We ran r²SCAN on VCrPt6 [P4/mmm] and found that its magnetization M is 0.53 μB per atom.
When CrWN₂ [R3̄m, no. 166] is calculated with r²SCAN, the magnetization M is 0.07 μB per atom.
We ran r²SCAN on HfNbCr [Imma, no. 74] and found that its magnetization M is 0.00 μB per atom.
When mu-Nb₆Co₇ is calculated with GGA-PBEsol (remark: the magnetic order is undecided), the magnetization M is 0.09 μB per atom.
We ran r2SCAN+rVV10 on AgSi2P3 [Imm2] and found that its magnetization M is 0.00 μB per atom.
We ran r²SCAN on AgAl₄O₇ [C2/m, no. 12] and found that its magnetization M is 0.00 μB per atom.
We ran r2SCAN+rVV10 on SmMnSi [P4/nmm, no. 129] (remark: 4f moments left out) and found that its magnetization M is 0.00 μB per atom.
We ran r2SCAN+rVV10 on Ti₂Te₃ [P3̄1c, no. 163] and found that its magnetization M is 0.17 μB per atom.
Experimentally, Fe3Sn2 (R-3m) has a net moment of 1.26 μB/atom (roughly, at 5 K, by magnetometry, on a single crystal). We ran PBEsol+SOC on Fe3Sn2 [R-3m] and found that its magnetization M is 1.19 μB per atom.
When iron diantimonide (FeSb₂) [I4/mcm, no. 140] (in the unit cell of FeBi₂) is calculated with GGA-PBEsol, the magnetization M is 0.81 μB per atom.
When NpPd₂Si₂ [I4/mmm, no. 139] (biaxial ε_∥ = +1.2%, (110) plane) is calculated with r²SCAN (remark: not the ground state), the magnetization M is 0.81 μB per atom.
We ran r²SCAN on Sr₅Au₂Zn [I4/mcm, no. 140] and found that its magnetization M is 0.01 μB per atom.
We ran r²SCAN on W2B [P3221] and found that its magnetization M is 0.00 μB per atom.
When Rb₄NaNp₃O₁₂ [I4/mmm, no. 139] is calculated with r2SCAN+U, the magnetization M is 0.00 μB per atom.
We ran r²SCAN on TiNbPt₂ [P4/mmm, no. 123] and found that its magnetization M is 0.17 μB per atom.
We ran r²SCAN on lithium chloride (LiCl) [P6₃mc, no. 186] and found that its magnetization M is 0.00 μB per atom.
When Y₄Sc₃ [C2/m, no. 12] is calculated with r²SCAN, the magnetization M is 0.00 μB per atom.
We ran GGA-PBEsol on ZrWCoSi2 [I-4m2] (+3% biaxial strain in the (110) plane, other dimensions held) and found that its magnetization M is 0.27 μB per atom.
When Zr₄P₃Te₂ [P3̄m1, no. 164] is calculated with r2SCAN+D4, the magnetization M is 0.00 μB per atom.
When ordered AgIn₀.₅Ga₀.₅O₂ [P2/m, no. 10] is calculated with r²SCAN, the magnetization M is 0.00 μB per atom.
We ran r2SCAN+U on BaCaFeF₇ [P2₁/c, no. 14] and found that its magnetization M is 0.00 μB per atom.
We ran r²SCAN on Rh₄O₃ [R32, no. 155] and found that its magnetization M is 0.00 μB per atom.
We ran r²SCAN on CaCuNiTe₃ [Ama2, no. 40] and found that its magnetization M is 0.00 μB per atom.
We ran r²SCAN on UCu4Au [F-43m] and found that its magnetization M is 0.00 μB per atom.